First-principles data

With r2SCAN, we obtain for Ba2EuReO6 in I4/m an E_f of -2.8 eV atom⁻¹.

With r2SCAN, we obtain for Fe3Al2Si in P-3m1, no. 164 an avg. Bader vol. (Fe) of 15.1 Å3, an avg. Bader vol. (Al) of 4.7 Å3 and an avg. Bader vol. (Si) of 12.5 Å3.

With LDA, we obtain for a two-dimensional (2D) nanosheet of CdBr2 an average two-dimensional elastic modulus E2D of 28.36 N/m.

Calculations on BiPO4 in Cmcm, no. 63 with r2SCAN yield an atomic volume of 13 Å^3/atom. In experiments on BiPO4 (P21/m), the volume is 13.44 Å³/atom (diffraction).

Calculations on the (221) surface of Mo3Mn in Fm-3m, no. 225 with r2SCAN yield an E_vac − EF of 4.2 eV.

Calculations on the (30-34) surface of Ca6NiCu5As6 in P-62m, no. 189 with r2SCAN (remark: on (30−34), next to Ni) yield an activation barrier Ea for CH4(ads) dissociation calculated with the r2SCAN functional of 0.60 eV, a CH4 dissociation barrier starting from the gas-phase molecule at the r2SCAN level of 0.40 eV and a TS energy for CH4 bond scission calculated with the r2SCAN meta-GGA of 0.40 eV.

Calculations on TiAu4In in Pmmm, no. 47 with r2SCAN yield a log-log slope of magnetic moment versus volume of 1.94 and a bulk modulus of 128 GPa.

With r2SCAN, we obtain for the (011) surface of BaMgInAl2 in Imm2, no. 44 (Mg-terminated, with In beneath) an E_vac − EF of 3.8 eV.

Calculations on a F_C-O_i pair in 4H-SiC with HSE06 (remark: shallow levels aren't counted) yield a highest stable charge state of 1 e and a lowest charge at which the defect is stable of 0 e.

Calculations on Zr2Pd8Si in Immm, no. 71 with r2SCAN yield an avg. Bader vol. (Zr) of 12.6 Å3, an avg. Bader vol. (Pd) of 17.7 Å3 and an avg. Bader vol. (Si) of 9.6 Å3.

Calculations on zinc-blende ZnS in F-43m, no. 216 ((110) in-plane biaxial strain of +0.8%) with PET-MAD-S 1.6 (machine-learned potential) yield a lowest zone-centre optic mode frequency (negative when imaginary) of 270.9 cm^-1, a lattice thermal conductivity at 300 K, averaged over x, y and z of 39.50 W m⁻¹ K⁻¹ and an orientation-averaged phonon thermal conductivity at 300 K for isotopically pure material of 44.20 W m⁻¹ K⁻¹. Measurements on ZnS (cubic, F-43m) find a thermal conductivity of 27 W/(m K) (single crystal, undoped).

With PET-OMat-S (machine-learned potential), we obtain for Ba substituting for Sr (12-fold site) in Sr3Pt4Ge2 in C2/m (1 in 9) a substitutional energy of 0.1 eV.

Calculations on Hf2CrPd9 in P4/mmm, no. 123 with r2SCAN yield an E_f of -0.6 eV atom⁻¹.

With r2SCAN, we obtain for CuZnGa3 in P-1, no. 2 an avg. Bader vol. (Cu) of 15.8 Å3, an avg. Bader vol. (Zn) of 16.9 Å3 and an avg. Bader vol. (Ga) of 18.2 Å3.

With r²SCAN with HSE06 band edges, we obtain for the point defect Au_i in ZnAu2F8 in P2_1/c, no. 14 (in the growth limit that most favours this defect) a formation energy at the VBM for charge state +1 of -0.21 eV, a formation energy at the VBM for charge state 0 of 2.51 eV and a formation energy at the VBM for charge state -1 of 5.71 eV.

With r²SCAN+rVV10 shifted to the HSE06 gap, we obtain for NaCmPo2 in R-3m, no. 166 a n(E ⊥ c) at 589 nm of 3.73 and a refractive index nc at 589 nm of 3.21.

With r2SCAN, we obtain for Ga2(SeO3)3 in P6_3/m, no. 176 a computed bandgap energy of 4.6 eV.

With r²SCAN shifted to the HSE06 gap, we obtain for Sr3Ca2(PO4)3F in P1, no. 1 a static refractive index n(0) of 1.64, a high-frequency relative permittivity of 2.69, an optical constant n at 589 nm of 1.65, a long-wavelength refractive-index anisotropy of 0.002, a birefringence at 589 nm of 0.002 and an Abbe number of 76.

With HSE06, we obtain for Nb2ZrTiN4 in P3m1, no. 156 a computed bandgap energy of 0.0 eV.

With r2SCAN, we obtain for Hg5Tl2Te in Cm, no. 8 a N(EF) of 0.063 per eV per atom.

With r2SCAN, we obtain for GePN3 in P2_1, no. 4 a powder SHG coefficient of 4.17 pm/V, a max. d_SHG (all polarizations parallel) of 6.41 pm/V and a Miller's delta of 0.110 pm/V.

Calculations on the point defect Co_Mg in spinel MgSc2Se4 in Fd-3m, no. 227 (in the growth limit that most favours this defect) with r²SCAN with HSE06 band edges yield a formation energy at the VBM for charge state +3 of 1.18 eV, a formation energy at the VBM for charge state +2 of 0.68 eV, a formation energy at the VBM for charge state +1 of 0.38 eV, a formation energy at the VBM for charge state 0 of 0.22 eV and a formation energy at the VBM for charge state -1 of 2.00 eV.

With PBEsol + spin-orbit coupling, we obtain for FeSi-type ZrSb a median phonon energy weighted by contribution to the resistivity at 77 K of 15 meV.

With r2SCAN, we obtain for BaPd3Au9 in C2/m a real part of the relative permittivity at 633 nm of -3.7 and an absorptive part ε2 of the complex permittivity for 633 nm light of 15.